First-principles data

PET-OMAD-S (machine-learned potential) gives NaBiS2 (sodium bismuth sulfide) [R-3m, rhombohedral] an entropy S at T = 298.15 K of 148.24 J/(mol K).

GGA-PBEsol gives AlN (aluminum nitride) (at 15 GPa) an entropy S at T = 298.15 K of 19.594 J/(mol K). Measurements on AlN (P63mc) at ambient pressure find a standard entropy of 20.2 J/(mol K) (298.15 K, evaluated compilation).

PET-OMAD-S (machine-learned potential) gives Si1 Sn1 [P-6m2, hexagonal] an entropy S at T = 298.15 K of 65.16 J/(mol K).

GGA-PBEsol predicts that theta-Al2Cu has an entropy S at T = 298.15 K of 84.42 J/(mol K).

GGA-PBEsol gives Be (beryllium) [P63/mmc, hexagonal] an entropy S at T = 298.15 K of 8.750 J/(mol K). In experiments on it, the standard entropy is 9.5 J/(mol K) (298.15 K).

GGA-PBEsol gives C2 Hf1 Mo1 [P-3m1, trigonal] an entropy S at T = 298.15 K of 85.60 J/(mol K).

GGA-PBEsol predicts that Al1 B1 N1 Sb1 [R3m, rhombohedral] has an entropy S at T = 298.15 K of 72.04 J/(mol K).

PET-OMAD-S (machine-learned potential) gives w-boron nitride (BN) [P63mc, hexagonal] an entropy S at T = 298.15 K of 7.312 J/(mol K). In the lab, BN (phase not stated) shows a standard entropy of 3.54 cal/(mol K) (298 K).

GGA-PBEsol predicts that 3R-ScCuO2 has an entropy S at T = 298.15 K of 88.56 J/(mol K).

PET-OMAD-S (machine-learned potential) predicts that CaZn2P2 [P-3m1] has an entropy S at T = 298.15 K of 149.85 J/(mol K).

PET-OMAD-S (machine-learned potential) predicts that LiYSe2 [R-3m] has an entropy S at T = 298.15 K of 141.32 J/(mol K).

PET-OMAD-S (machine-learned potential) gives Al2PAs [P3m1] an entropy S at T = 298.15 K of 100.68 J/(mol K).

GGA-PBEsol gives Ga2PAs [P3m1] an entropy S at T = 298.15 K of 119.40 J/(mol K).

GGA-PBEsol predicts that K1 Li1 Te1 [P4/nmm, tetragonal] has an entropy S at T = 298.15 K of 114.09 J/(mol K).

GGA-PBEsol gives Ca1 Ga1 H1 Si1 [P3m1, trigonal] an entropy S at T = 298.15 K of 94.00 J/(mol K).

PET-OMAD-S (machine-learned potential) gives 4H-germanium (Ge) (started as P63/mmc) an entropy S at T = 298.15 K of 33.02 J/(mol K). As measured, Ge (Fd-3m) has a standard entropy of 31.09 J/(mol K) (298.15 K, evaluated compilation).

GGA-PBEsol predicts that GaBP2 [P-4m2] has an entropy S at T = 298.15 K of 73.60 J/(mol K).

GGA-PBEsol gives Al1 Ga1 Sb2 [R3m, rhombohedral] an entropy S at T = 298.15 K of 143.00 J/(mol K).

GGA-PBEsol predicts that alpha-beryllium oxide (BeO) (at 3 GPa) has an entropy S at T = 298.15 K of 13.900 J/(mol K). As measured, BeO (P63mc) at ambient pressure has a standard entropy of 3.4 cal/(mol K) (298 K).

GGA-PBEsol predicts that As1 Ca2 [I4/mmm, tetragonal] has an entropy S at T = 298.15 K of 110.04 J/(mol K).

GGA-PBEsol predicts that RbLaS2 [R-3m] has an entropy S at T = 298.15 K of 151.00 J/(mol K).

GGA-PBEsol predicts that 2H-silicon carbide (SiC) (at 4 GPa) has an entropy S at T = 298.15 K of 16.922 J/(mol K). Experiment gives SiC (phase not stated) at ambient pressure a standard entropy of 16.5 J/(mol K) (298 K).

GGA-PBEsol gives TiS (titanium monosulfide) [P-6m2, hexagonal] an entropy S at T = 298.15 K of 38.52 J/(mol K). In the lab, TiS (hexagonal, P63/mmc) shows a standard entropy of 56 J/(mol K) (298 K).

GGA-PBEsol predicts that Al1 Cu1 [P-6m2, hexagonal] has an entropy S at T = 298.15 K of 59.96 J/(mol K).

PET-OMAD-S (machine-learned potential) gives Ca2Sb [I4/mmm] an entropy S at T = 298.15 K of 117.54 J/(mol K).

GGA-PBEsol gives In1 Na1 Se2 [R-3m, rhombohedral] an entropy S at T = 298.15 K of 159.40 J/(mol K).

GGA-PBEsol gives wurtzite ZnS [P63mc] (at 7.5 GPa) an entropy S at T = 298.15 K of 56.76 J/(mol K). Experimentally, ZnS (cubic, F-43m) at ambient pressure has a standard entropy of 57.7 J/(mol K) (298 K).

PET-OMAD-S (machine-learned potential) gives Au2 Sc1 [I4/mmm, tetragonal] an entropy S at T = 298.15 K of 122.16 J/(mol K).

PET-OMAD-S (machine-learned potential) gives Cu1 S2 Sc1 [P3m1, trigonal] an entropy S at T = 298.15 K of 113.88 J/(mol K).

GGA-PBEsol gives WC-type tantalum carbide (TaC) an entropy S at T = 298.15 K of 45.62 J/(mol K). Experiment gives TaC (Fm-3m) a standard entropy of 10.1 cal/(mol K) (S(298.15 K) - S(0 K)).

PET-OMAD-S (machine-learned potential) gives γ-MoC [P-6m2] an entropy S at T = 298.15 K of 28.20 J/(mol K). Experimentally, MoC (phase not stated) has a standard entropy of 36.7 J/(mol K) (298.15 K).

GGA-PBEsol gives LiNbO3 [P63] an entropy S at T = 298.15 K of 81.80 J/(mol K). Measurements on LiNbO3 (hexagonal, R3c) find a standard entropy of 85.4 J/(mol K) (298 K).